Experimental results

formula, source, volume of the conventional unit cell
"AgAuZn2 (L2_1 Cu2MnAl type, Fm-3m, Z = 4, slow cooled to room temperature)", experimental, "249.4 Å³, or 15.59 Å³ per atom"
"LaOF (γ (tetragonal), P4/nmm, Z = 2, 298 K, powder X-ray diffraction)", experimental, "96.51 Å³, or 16.08 Å³ per atom"
"Mg54Ag17 (Immm, 142 atoms per cell, diffraction)", experimental, "2967 Å³, or 20.89 Å³ per atom"
"Ni3P (I-4, Z = 8)", experimental, "351.6 Å³, or 10.99 Å³ per atom"
"KNb(CuSe2)2 (Ama2, 32 atoms per cell, single crystal, 106 K, single-crystal X-ray diffraction)", experimental, "813.5 Å³, or 25.42 Å³ per atom"
"CoAsS (F0_1 (cobaltite/ullmannite group, listed as F1), P213, Z = 4)", experimental, "171.9 Å³, or 14.32 Å³ per atom"
"CrB2H24C6N2 (C2/c, Z = 4, diffraction)", experimental, "1177 Å³, or 8.41 Å³ per atom"
"CeNi9Ge4 (tetragonal, I4/mcm, 56 atoms per cell, powder x-ray diffraction)", experimental, "748.6 Å³, or 13.37 Å³ per atom"
"AlAs (zincblende, F-43m, Z = 4, 300 K)", experimental, "181.8 Å³, or 22.73 Å³ per atom"
"NdB4 (P4/mbm, 20 atoms per cell, 295 K, powder XRD)", experimental, "213.9 Å³, or 10.69 Å³ per atom"
"NbO2 (I41/a, 96 atoms per cell, diffraction)", experimental, "1122 Å³, or 11.69 Å³ per atom"
"BaFe12O19 (magnetoplumbite, M, P63/mmc, Z = 2, 298 K)", experimental, "699.4 Å³, or 10.93 Å³ per atom"
"NpO2 (fluorite, Fm-3m, Z = 4)", experimental, "160.6 Å³, or 13.39 Å³ per atom"
"Ce2Zn2Ni5 (R-3m, hexagonal axes, Z = 6, 293 K, diffraction)", experimental, "778.9 Å³, or 14.42 Å³ per atom"
"HfAl2 (P63/mmc, 12 atoms per cell)", experimental, "207.2 Å³, or 17.27 Å³ per atom"
"SrCrO4 (P21/c, 24 atoms per cell, diffraction)", experimental, "342.1 Å³, or 14.26 Å³ per atom"
"NaBiO3 (R-3, hexagonal axes, Z = 6, diffraction)", experimental, "428.9 Å³, or 14.30 Å³ per atom"
"Tl3AsS4 (Pnma, Z = 4, diffraction)", experimental, "876.5 Å³, or 27.39 Å³ per atom"
"NiSe2 (C2, Pa-3, Z = 4)", experimental, "213.1 Å³, or 17.76 Å³ per atom"
"WSi2 (tetragonal, I4/mmm, Z = 2)", experimental, "81.3 Å³, or 13.55 Å³ per atom"
"K2PtF6 (P-3m1, Z = 1, 298 K, powder X-ray diffraction)", experimental, "134 Å³, or 14.89 Å³ per atom"
"MnSnNi2 (Fm-3m, 16 atoms per cell, X-ray diffraction at room temperature)", experimental, "221 Å³, or 13.81 Å³ per atom"
"EuO (fcc, Fm-3m, Z = 4)", experimental, "135.8 Å³, or 16.97 Å³ per atom"
"Al2Cu (θ', tetragonal, I4/mmm, Z = 2, precipitate in Al-Li alloys)", experimental, "94.67 Å³, or 15.78 Å³ per atom"
"HoRu4B4 (LuRu4B4 type, body-centred tetragonal, I41/acd, 72 atoms per cell, powder)", experimental, "828.6 Å³, or 11.51 Å³ per atom"
"Sr3SiO (Pnma, Z = 4, powder X-ray diffraction)", experimental, "510.5 Å³, or 25.52 Å³ per atom"
"Ni2SiO4 (spinel, Fd-3m, Z = 8, high-pressure form)", experimental, "515.8 Å³, or 9.21 Å³ per atom"
"Rb2NiH12Se2O14 (P21/c, 62 atoms per cell, 293 K, diffraction)", experimental, "716.6 Å³, or 11.56 Å³ per atom"
"Li2Ca (MgZn2 type (C14), P63/mmc, 12 atoms per cell, X-ray diffraction)", experimental, "347.9 Å³, or 28.99 Å³ per atom"
"Ba3Sr4B3O9F5 (P63mc, Z = 2, 293 K, diffraction)", experimental, "713.3 Å³, or 14.86 Å³ per atom"
"TaAs (NbAs type, I41md, 8 atoms per cell)", experimental, "137.7 Å³, or 17.21 Å³ per atom"
"CdSe (zincblende, F-43m, Z = 4)", experimental, "220.3 Å³, or 27.54 Å³ per atom"